{"formula": "tetragonal HfZrSb", "sg": "I4/mmm", "case": "(112) slab", "xc": "DFT-r2SCAN", "electron work function [eV]": 3.88}
{"formula": "trigonal Al3BAs3Sb", "sg": "P3m1", "case": "with the lattice vectors of Al3BP3Sb", "xc": "r2SCAN+SOC", "average DOS within approximately ±0.2 eV of the Fermi level [states/eV per atom]": 0.097}
{"formula": "GaAl2PBi2", "sg": "P3m1", "xc": "DFT-PBEsol", "lowest ω_opt(Γ) (< 0 if imaginary) [cm-1]": 29.56}
{"formula": "tetragonal LiBeP", "sg": "P4/nmm", "xc": "HSE06 with spin–orbit coupling", "thermoelectric power of the undoped crystal parallel to the a axis at 900 K [μV K⁻¹]": -60}
{"formula": "monoclinic Al4N2PAs", "sg": "Cm", "xc": "DFT-r2SCAN", "cell volume per atom [A^3/atom]": 15.4}
{"formula": "SrCu2O4", "sg": "I41/a", "case": "interstitial O, in equilibrium with the phases into which the crystal would decompose", "xc": "r2SCAN with HSE06 band edges", "remark": "further charges may be stable", "defect formation energy at the valence band maximum (q = 0) [eV]": 2.44}
{"formula": "orthorhombic BaNi2Si", "sg": "Pmmn", "case": "dilute Cr impurity", "xc": "DFT-r2SCAN", "remark": "it replaces Si", "ΔH_sol at saturation [eV]": 0.90, "change in volume on solute incorporation [Å³ per solute atom]": 5.1, "impurity moment μ_imp [Bohr magnetons]": 2.9}
{"formula": "tetragonal potassium tetraperoxovanadate", "sg": "I-42m", "xc": "DFT-r2SCAN", "shear modulus [GPa]": 19.9, "Young's modulus (Y) [GPa]": 51.1, "transverse contraction ratio": 0.29, "mass density [g/cm3]": 2.88, "bulk modulus −V(∂P/∂V) [GPa]": 38.9, "universal elastic anisotropy index": 0.62}
{"formula": "Fm-3m Pd(100) on Pnma Sb2Se3(100)", "xc": "r2SCAN+rVV10", "minimum interfacial distance [Å]": 2.40, "interface dipole [eV]": -0.00532}
{"formula": "amorphous Ta61Ti39 oxide", "xc": "r2SCAN+rVV10", "remark": "a learned potential made the glass", "harmonic phonon specific heat at 100 K [J/g·K]": 0.148, "harmonic phonon specific heat at 150 K [J/g·K]": 0.223, "harmonic phonon specific heat at 200 K [J/g·K]": 0.283, "harmonic phonon specific heat at 250 K [J/g·K]": 0.329, "harmonic phonon specific heat at room temperature [J/g·K]": 0.363, "harmonic phonon specific heat at 400 K [J/g·K]": 0.408}
{"formula": "cubic CaY6Se8", "sg": "Fm-3m", "case": "substitutional sulfur on the selenium site (5-fold site), 12.5% S doping", "xc": "r2SCAN+SOC", "average DOS within approximately ±0.4 eV of the Fermi level [states/eV per atom]": 0.256}
{"formula": "TiIr", "sg": "Amm2", "xc": "DFT-r2SCAN", "lightness in the CIE L*a*b* color space": 78, "CIE a*": 1, "CIE 1976 b* coordinate": 0.00, "chroma in the CIE L*a*b* colour space": 1}
{"formula": "tetragonal AgCu2NbSe4", "sg": "P-42m", "xc": "DFT-HSE06", "high-frequency relative permittivity": 6.01, "RI": 2.45, "birefringence": 0.115, "sub-gap reflectivity R": 0.177, "electronic part of the polarisability (αel) [Å³ per formula unit]": 28.8}
{"formula": "monoclinic magnesium sesquicarbide", "sg": "C2/m", "case": "hydrogen interstitial defect", "xc": "r2SCAN with HSE06 band edges", "unpaired-electron count n_unp at a net charge of +1": 0.00, "unpaired-electron count n_unp at a net charge of 0": 1, "unpaired-electron count n_unp at a net charge of -1": 0.00}
{"formula": "monoclinic Fe2Ni8In", "sg": "C2/m", "xc": "DFT-r2SCAN", "Fe 3d orbital occupancy per atom": 6.6, "band center ε_3d − EF of occupied Fe states [eV]": -3.50, "Ni 3d orbital occupancy per atom": 8.8, "band center ε_3d − EF of occupied Ni states [eV]": -2.17, "In 5s orbital occupancy per atom": 1.3, "band center ε_5s − EF of occupied In states [eV]": -7.01}
{"formula": "tetragonal Sc6MgAl", "sg": "P4/mmm", "xc": "DFT-r2SCAN", "cell volume per atom [A^3/atom]": 23.1}
{"formula": "chalcopyrite zinc germanium nitride", "case": "(110) slab, 9.6 Å thin film", "xc": "SOGGA", "surface ionization potential (IP) [eV]": 5.70}
{"formula": "orthorhombic CdP2(100) with a cubic Si(110) overlayer", "xc": "r2SCAN+rVV10 with HSE06 band edges", "valence band lineup (Si measured from CdP2) [eV]": 0.586, "conduction band lineup (Si measured from CdP2) [eV]": -0.415}
{"formula": "rhombohedral BaSi(BO3)2", "sg": "R-3c", "xc": "DFT-r2SCAN", "mass density [g/cm3]": 4.27, "energy relative to the most stable decomposition products [meV per atom]": 96, "cohesive energy per atom [eV/atom]": 6.46}
{"formula": "Cu2MgGeTe4", "sg": "I-42m", "case": "Nd on Cu's site, in the growth that favours it most", "xc": "r2SCAN+rVV10 with HSE06 band edges", "remark": "further charges may be stable", "midgap formation energy [eV]": 2.74}
{"formula": "monoclinic SrBi4Fe4TiO15", "sg": "Cm", "xc": "r2SCAN+U", "net magnetic moment μ [μB/atom]": 0.00}
{"formula": "tetragonal SnTe3", "sg": "P4/nmm", "xc": "DFT-HSE06", "cell volume per atom [A^3/atom]": 31.7}
{"formula": "orthorhombic KNbO3(010) with a cubic CdTe(110) overlayer", "xc": "r2SCAN+rVV10 with HSE06 band edges", "valence band lineup (CdTe measured from KNbO3) [eV]": 2.50, "conduction band lineup (CdTe measured from KNbO3) [eV]": 0.50}
{"formula": "orthorhombic zinc orthostannate", "sg": "Cmmm", "xc": "DFT-r2SCAN", "shear modulus [GPa]": 57.2, "Young's modulus (Y) [GPa]": 154, "transverse contraction ratio": 0.35, "mass density [g/cm3]": 6.36, "bulk modulus −V(∂P/∂V) [GPa]": 164, "universal elastic anisotropy index": 1.7, "experiment": "Zn2SnO4 (inverse cubic spinel, Fd-3m): bulk modulus = 150 GPa (300 K, high-pressure synchrotron powder XRD); Zn2SnO4 (spinel, Fd-3m): density = 6.393 g/cm³ (X-ray density)"}
{"formula": "hexagonal Nb4AlSnC2", "sg": "P-6m2", "xc": "DFT-r2SCAN", "average interband ε₂ between 800 and 2500 nm": 33}
{"formula": "cubic ordered Ga0.25Al0.75As", "sg": "P-43m", "xc": "DFT-r2SCAN", "one-dimensional root-mean-square displacement of aluminum at 0 K [pm]": 5.1, "one-dimensional root-mean-square displacement of aluminum at room temperature [pm]": 8.9, "one-dimensional root-mean-square displacement of gallium at 0 K [pm]": 4.3, "one-dimensional root-mean-square displacement of gallium at room temperature [pm]": 9.0, "one-dimensional root-mean-square displacement of arsenic at 0 K [pm]": 4.0, "one-dimensional root-mean-square displacement of arsenic at room temperature [pm]": 8.3}
{"formula": "trigonal LaScCu2Ga2", "sg": "P-3m1", "xc": "DFT-r2SCAN", "principal EFG component Vzz at the La site [×10²¹ V/m²]": -7.48, "La-site field-gradient asymmetry parameter": 0.00, "La quadrupolar coupling magnitude [MHz]": 37.2, "max. NQR freq. (La) [MHz]": 7.98, "principal EFG component Vzz at the Sc site [×10²¹ V/m²]": 1.03, "Sc-site field-gradient asymmetry parameter": 0.00}
{"formula": "rhombohedral CaAu4Zn2Ga", "sg": "R-3m", "xc": "DFT-r2SCAN", "elastic constant C11 [GPa]": 144, "elastic constant C12 [GPa]": 92.0, "elastic constant C13 [GPa]": 62.2, "elastic constant C33 [GPa]": 73.0, "elastic constant C44 [GPa]": 6.9, "elastic constant C14 [GPa]": -6.7}
{"formula": "monoclinic Rb2Sc2PaS6", "sg": "C2/m", "xc": "r2SCAN+rVV10", "electron m* at 9° relative to the a axis [mₑ]": 1.2, "effective electron mass in the b direction [mₑ]": 1.6, "me* (9° from c*) [mₑ]": 1.9}
{"formula": "monoclinic Cs5GaBr6", "sg": "C2/m", "xc": "r2SCAN+rVV10", "shortest Ga–Br bond length [Å]": 3.26, "shortest Cs–Br bond length [Å]": 3.53}
{"formula": "rhombohedral Pt3Mn4", "sg": "R3", "case": "external pressure of 5 GPa", "xc": "DFT-PBEsol", "remark": "not the ground state; doubtful: the cells may be in different spin or electronic states, so their differences needn't come from the stated change", "average DOS within approximately ±0.2 eV of the Fermi level [states/eV per atom]": 1.075, "spin polarization near the Fermi level [%]": 6.39, "largest atomic spin magnetic moment [Bohr magnetons]": 2.948}
{"formula": "LaMgPt2Ga2", "sg": "P-3m1", "xc": "DFT-r2SCAN", "N(EF) [per eV per atom]": 0.58}